DFT results

Pt3Au2Cu in P-3m1, no. 164, uniaxial strain ε = -1% along [1-100] by DFT (PBEsol) → wavenumber of the lowest-lying optical phonon at the Brillouin zone centre (negative if imaginary) 29.37 1/cm
NbW2Mo in Fm-3m, no. 225 by DFT (r2SCAN) → ε2 at 0.5 eV excluding the intraband (Drude) term 42, ε2 at 0.75 eV excluding the intraband (Drude) term 34, ε2 at 1 eV excluding the intraband (Drude) term 36, ε2 at 1.25 eV excluding the intraband (Drude) term 33, ε2 at 1.5 eV excluding the intraband (Drude) term 31, ε2 at 2 eV excluding the intraband (Drude) term 24
BiAsS3 in Pnma, no. 62 by r2SCAN+rVV10 shifted to the HSE06 gap → theoretical E_onset − Eg 0.50 eV, direct optical absorption onset E_onset at 10 μm⁻¹ 2.18 eV, direct absorption coefficient at 589 nm 6.7 per μm, η_max of an ideal 0.5 μm thick solar cell (direct transitions only) 20.0 %
Sr2NF in R-3m by DFT (r2SCAN) → max. polar LO freq. 481 1/cm
Ba5Au4Zn in P4/mmm by DFT (r2SCAN) (remark: metallic, and in good metals electrons carry most of the heat) → B/G ratio 2.24, longitudinal speed of sound 2.58 km s⁻¹, speed of sound (transverse waves) 1.36 km s⁻¹, average speed of sound 1.52 km s⁻¹, Debye temperature 143 K, minimum lattice thermal conductivity κ_min 0.29 W/(m·K)
CsBa2PaS5 in Immm, no. 71 by r2SCAN+rVV10 → electron effective mass along a 2.0 m_0, electron mass parallel to the c-axis 12 m_0, me*[010] 19 m_0
Mg2Pd5As2 in P4/mmm by DFT (r2SCAN) → cell volume per atom 16.6 Å³ per atom
film of tetragonal ZnSnP2(100) on cubic Si(100), coincidence cell 3 by hybrid DFT (HSE06) (remark: this method missed its lab check) → hole barrier from ZnSnP2 into Si 0.12 eV, electron barrier from Si into ZnSnP2 0.71 eV
Ruddlesden-Popper Sr2TiO4 in I4/mmm, no. 139 by DFT (r2SCAN) → temperature coefficient of the band gap at 300 K -0.27 meV/K, zero-point renormalization of the band gap -450 meV, vibrational correction to the energy gap at 300 K including zero-point motion -477 meV, change in band gap from 0 to 300 K -27 meV, average electronic contribution to the dielectric constant 4.50; vs measured: electronic permittivity 4.5 (powder, infrared reflectivity fit)
Hf2ZrSnSe2S6 in Cm, no. 8 by r2SCAN+rVV10 → mean nearest-neighbour (NN) distance of selenium for a coordination number of 3 2.687 Å, mean nearest-neighbour (NN) distance of sulfur for a coordination number of 3 2.563 Å
Rb2Pd3S4 in Fmmm, no. 69, temperature: 600 K by DFT (r2SCAN) → median vg of heat-carrying phonons along the κ_max direction 1.5 km s⁻¹, median lifetime of heat-carrying phonons along the direction of highest thermal conductivity 2.2 ps
Cs3As2Br9 in P-3m1, no. 164 by hybrid DFT (HSE06) → theoretical smallest direct band-gap energy Eg,dir 2.55 eV, theoretical band gap including spin-orbit coupling 2.50 eV